First-principles data

Within SCAN, Mo substituting for Au in Nb3Au2 (I4/mmm) (1 in 10) is found to have a density of states N(E) averaged over approximately E$_F$ ± 0.4 eV of 0.701 states/eV per atom.
The Hg$_\text{Al}$ defect (next to 1 In and 3 Se) in InGa$_2$AlSe$_4$ (P3m1) (on 1 of 6 sublattice sites) was studied in rVV10, where its theoretical ε(lowest unoccupied) − ε(highest occupied) equals 0.000 eV.
dicalcium silicide (Fm$\bar{3}$m) was studied in HSE06 hybrid DFT, where its mean atomic volume equals 30.8 Å^3/atom.
The (100) surface plane of MnAg$_3$S$_4$ (I$\bar{4}$2m) (film thickness 14.0 Å) was studied in HSE06 hybrid DFT (remark: doubtful: it includes the strain energy of another functional's geometry), where its γ$_{surf}$ equals 0.27 J m-2.
Within r2SCAN meta-GGA, AgCoCr$_4$Se$_8$ (F$\bar{4}$3m) is found to have a compression modulus of 74 GPa.
Hf$_6$WZn$_5$ (Cmmm) was studied in r2SCAN meta-GGA, where its g(E$_F$) equals 0.63 per eV per atom.
The (0001) facet of TbPt2Sn (P63/mmc) (Pt-terminated, with Sn beneath) was studied in r2SCAN meta-GGA, where its work function φ equals 4.56 eV.
HfMn$_2$Pt$_9$ (P$\bar{3}$m1) was studied in DFT (PBEsol), where its lowest zone-center optical phonon frequency (negative if imaginary) equals 79.50 cm-1.
Within PET-OMat-S (machine-learned potential), the (110) surface plane of YbIr (Pm$\bar{3}$m) (film thickness 6.9 Å) is found to have a γ$_{surf}$ of 1.42 J m-2.
Within r2SCAN meta-GGA, the (100) surface plane of InV$_3$O$_9$ (C2/c) (top layer half a layer of In, then O, from the bulk band edges) is found to have an E$_{vac}$ − E$_{CBM}$ of 5.31 eV.
Within r2SCAN + SOC, holes in LaAgO$_2$ (P6$_3$/mmc) is found to have a maximum power factor divided by relaxation time at 300 K of 27 ×10¹⁰ W/(m K² s) and a maximum power factor divided by relaxation time at 600 K of 49 ×10¹⁰ W/(m K² s).
Within DFT-LDA, antiperovskite Ba$_3$SnO is found to have a mean atomic volume of 30.4 Å^3/atom. Measurements on Ba3SnO (Pm-3m) find a volume of 32.34 Å³/atom (diffraction).
Within the study of a defect (r2SCAN+rVV10, against HSE06's band edges), the H$_\text{i}$ defect in rhombohedral boron nitride is found to have a defect formation energy E$_f$ (E$_F$ at midgap, most favorable chemical potentials) of 2.51 eV.
Within HSE06 hybrid DFT, TiZrTa$_2$Si$_2$ (I4mm) is found to have a density of states N(E) averaged over approximately E$_F$ ± 0.2 eV of 0.363 states/eV per atom, a Voigt–Reuss–Hill shear modulus of 66.59 GPa, a VRH-averaged elastic modulus E of 176.3 GPa, a c$_{11}$ of 211.5 GPa, a c$_{12}$ of 189.2 GPa and a c$_{13}$ of 88.15 GPa.
TiHf$_2$S$_2$Se$_4$ (C2) was studied in rVV10, where its lowest zone-center optical phonon frequency (negative if imaginary) equals 52.05 cm-1.
Within HSE06 + SOC, holes in Cu2ZnGeTe3S (Cm) is found to have a maximum power factor divided by relaxation time at 300 K of 9.5 ×10¹⁰ W/(m K² s), a maximum power factor divided by relaxation time at 600 K of 32 ×10¹⁰ W/(m K² s) and a maximum power factor divided by relaxation time at 900 K of 56 ×10¹⁰ W/(m K² s).
Holes in YMgTl (P$\bar{6}$2m) was studied in HSE06 + SOC, where its Seebeck coefficient at 600 K and a carrier concentration of 1e+18 cm⁻³ equals -35 μV/K, its Seebeck coefficient at 600 K and a carrier concentration of 1e+19 cm⁻³ equals -34 μV/K, its Seebeck coefficient at 600 K and a carrier concentration of 1e+20 cm⁻³ equals -24 μV/K and its Seebeck coefficient at 600 K and a carrier concentration of 1e+21 cm⁻³ equals 43 μV/K.
BaLa4Te5 (C2/m) was studied in r2SCAN+rVV10, where its barium electric field gradient (V$_{zz}$) equals 1.38 ×10²¹ V/m², its η$_Q$(Ba) equals 0.23, its abs(C$_Q$) for Ba equals 7.90 MHz and its Ba NQR frequency ν$_{NQR}$ (highest line) equals 3.98 MHz.
Within r2SCAN+rVV10 with HSE06 band edges, the Zr$_\text{Sc}$ defect in ScSbTe$_3$ (Pnma) is found to have an ε(+/0) − E$_v$ of 0.95 eV, an E$_c$ − ε(+/0) of 0.20 eV, an ε(0/-) − E$_v$ of 1.14 eV and an E$_c$ − ε(0/-) of 0.01 eV.
Within HSE06 hybrid DFT, Ba$_3$In$_2$O$_6$ (I4/mmm) is found to have a theoretical minimum direct band gap of 2.89 eV, a theoretical fundamental gap including spin–orbit effects of 2.14 eV, a crystallographic density D$_x$ of 6.44 g/cm^3 and a ΔE vs. competing phases of -7 meV/atom. When Ba3In2O6 (I4/mmm) is measured, the band gap is 2.8 eV (tetragonal, powder).
A nearest-neighbor V$_\text{Ga}$–H$_\text{i}$ pair in indium gallium zinc oxide (P2/m) (alloy with ordered site occupancy) was studied in HSE06 hybrid DFT (remark: the host may rearrange around v_Ga–H_i(+1)), where its ε(+/2-) − E$_v$ equals 1.28 eV and its E$_c$ − ε(+/2-) equals 1.70 eV.
Mg$_2$Ir$_2$Zn (P4/mbm) was studied in r2SCAN meta-GGA, where its DOS at the Fermi level (SOC included) equals 0.53 per eV per atom and its SOC-corrected cohesive energy equals 3.85 eV per atom.
Within r2SCAN meta-GGA, Sr$_4$Mg$_3$Ag$_2$ (C2/m) is found to have a compression modulus of 22 GPa.
Within DFT (PBEsol), Pd$_7$P$_3$ (R$\bar{3}$) is found to have a superconducting gap Δ of 0.11 meV, a London penetration depth λ$_L$ of 82 nm, a superconducting coherence length of 450 nm, an electronic specific heat coefficient γ including electron-phonon enhancement of 12 mJ/(K² mol of formula units), a sum of the spin-up and spin-down DOS at the Fermi energy of 0.34 per eV per atom and an unscreened plasma energy ħω_pl of 3.0 eV.
Ca$_2$LaMg (P4mm) was studied in r2SCAN meta-GGA, where its optical absorption per unit volume of a small spherical particle in water between 400 and 700 nm equals 35 μm²/μm³ and its optical absorption per unit volume of a small spherical particle in water between 700 and 1350 nm equals 5.4 μm²/μm³.
Sr$_3$PrMn$_2$O$_8$ (Amm2) was studied in r2SCAN, with independent particles, where its film k at 248 nm equals 0.82 and its film n at 248 nm equals 2.18.
AgAlGeTe$_4$ (I$\bar{4}$) was studied in r2SCAN+rVV10, where its number of 5s electrons per tellurium atom in filled states equals 1.8, its occupied Te 5s band centre relative to the VBM equals -11.00 eV, its number of 5p electrons per tellurium atom in filled states equals 4.3 and its occupied Te 5p band centre relative to the VBM equals -2.48 eV.
a face-centered cubic Au(100)/cubic SrSe(100) junction was studied in r2SCAN+rVV10 (remark: this method failed a lab check: work of separation), where its work of interfacial separation equals 0.998 J m-2.
Zn3Cr3O8 (R-3m) was studied in r2SCAN+U, where its r2SCAN+U BTE phonon MFP at 50% thermal conductivity accumulation at 300 K equals 115.0 nm, its four-phonon contribution to the total scattering rate of heat-carrying phonons at 300 K (BTE, r2SCAN+U) equals 5.0 % and its ratio of polycrystalline (50 nm grains) to single-crystal lattice thermal conductivity at 300 K in r2SCAN+U equals 39.7 %.
Within r2SCAN meta-GGA, Ti$_5$FeZn$_4$ (P4/mmm) is found to have a ρλ figure of merit along the worst transport axis of 87.5 ×10⁻¹⁶ Ω m² and a current spin polarization of 29 %.
Within r2SCAN meta-GGA, Nb$_2$Mn$_{21}$C$_6$ (Fm$\bar{3}$m) is found to have a mean atomic volume of 10.9 Å^3/atom.
CaMgF4 (C2/c) was studied in r2SCAN meta-GGA, where its C$_{11}$ equals 158 GPa, its C$_{12}$ equals 42.1 GPa, its C$_{13}$ equals 68.7 GPa, its C$_{22}$ equals 131 GPa, its C$_{23}$ equals 58.2 GPa and its C$_{33}$ equals 146 GPa.